DFT results

formula & symmetry & system & theory & remark & result & observed \\
\hline
film of P6/mmm YSi$_2$ (10-10) on Fd-3m HfW$_2$ (100) & - & - & r2SCAN+rVV10 & - & ideal work of separation (W$_{sep}$) 4.51 J m⁻²; minimum distance across the interface d$_{min}$ 2.40 Å; contact potential difference Φ(YSi$_2$) − Φ(HfW$_2$) 0.38 eV & - \\
ScAsSe & I4/mmm & - & DFT-r2SCAN & - & Sc-site V$_{zz}$ 0.86 ×10²¹ V/m²; (V$_{xx}$ − V$_{yy}$)/V$_{zz}$ at the Sc site 0.00; magnitude of C$_Q$(Sc) 4.55 MHz; highest zero-field quadrupole resonance frequency of the Sc nuclei 0.976 MHz; As-site V$_{zz}$ -27.2 ×10²¹ V/m²; (V$_{xx}$ − V$_{yy}$)/V$_{zz}$ at the As site 0.09 & - \\
LaNd5N6 & C2/m & - & DFT-r2SCAN & 4f levels left out & E$_{hull}$ 4 meV per atom; crystallographic density D$_x$ 7.52 g/cm^3 & - \\
erniggliite (Tl$_2$SnAs$_2$S$_6$) & - & - & r2SCAN with spin–orbit coupling & - & band gap E$_g$ including spin-orbit coupling (r2SCAN) 1.25 eV & optical gap = 1.68 eV (at an unstated temperature, by diffuse reflectance) \\
DyOF & R-3m & electrons & DFT-HSE06 & - & 300 K Seebeck coefficient when doped to 1e+18 carriers per cubic centimeter -658 μV/K; 300 K Seebeck coefficient when doped to 1e+19 carriers per cubic centimeter -460 μV/K; 300 K Seebeck coefficient when doped to 1e+20 carriers per cubic centimeter -262 μV/K; 300 K Seebeck coefficient when doped to 1e+21 carriers per cubic centimeter -76 μV/K & - \\
BeCdSi$_2$As$_4$ & #82 & - & DD-r2SCANH with spin-orbit coupling & - & calculated E$_g$ 1.77 eV & - \\
TlBe2NpCl8 & R-3 & - & r2SCAN+rVV10 & - & spacing between the uppermost valence band and the next one of like spin 0.11 eV; absolute energy difference between the majority- and minority-spin VBMs 1.49 eV & - \\
CaCo5P3 & Cmcm & - & DFT-r2SCAN & - & compression modulus 174 GPa & - \\
lithium lanthanum vanadium oxide Li$_3$La$_2$V$_4$O$_{12}$ & #131 & - & DFT-r2SCAN & - & cell volume per atom 10.9 Å3/atom & - \\
NaLaMgWO6 & C2/m & - & TASK & - & calculated energy difference ΔE$_g$ between the smallest direct and fundamental band gaps in TASK 0.07 eV & - \\
Rb2Li2GeO4 & P-1 & at 300 K & DFT-r2SCAN & - & wavenumber below which modes carry 50% of the heat in a polycrystal with 100 nm grains 45 cm^-1; wavenumber below which modes carry 90% of the heat in a polycrystal with 100 nm grains 306 cm^-1 & - \\
Ag2MgGeS4 & Pmn21 & electrons & r2SCAN with spin–orbit coupling & - & 300 K Seebeck coefficient when doped to 1e+18 carriers per cubic centimeter -313 μV/K; 300 K Seebeck coefficient when doped to 1e+19 carriers per cubic centimeter -137 μV/K; 300 K Seebeck coefficient when doped to 1e+20 carriers per cubic centimeter -38 μV/K & - \\
magnesium platinum phosphide MgPt$_4$P$_6$ & #15 & - & DFT-r2SCAN & - & density of states at the Fermi energy including spin-orbit interaction 0.07 per eV per atom; binding energy per atom relative to free atoms (SOC included) 4.64 eV per atom & - \\
K$_3$As$_2$Br$_6$Cl$_3$ & #164 & - & r2SCAN+rVV10 & - & mean K Bader volume 23.7 Å3; mean As Bader volume 15.0 Å3; mean Br Bader volume 37.5 Å3; mean Cl Bader volume 30.8 Å3 & - \\
TiW2Mo4Al & R-3m & R-3m order with 50% unlike pairs & rMS-RPBEl & doubtful: it includes the strain energy of another functional's geometry & configurational energy relative to the ordered R-3m structure containing 100% unlike pairs 27.91 meV per atom & - \\
ordered CaI$_{1.5}$Cl$_{0.5}$ & #12 & - & r2SCAN+rVV10 & - & E$_{hull}$ 24 meV per atom; cohesive energy of the solid 3.75 eV per atom; crystallographic density D$_x$ 3.60 g/cm^3; formation energy with SOC -2.050 eV per atom & - \\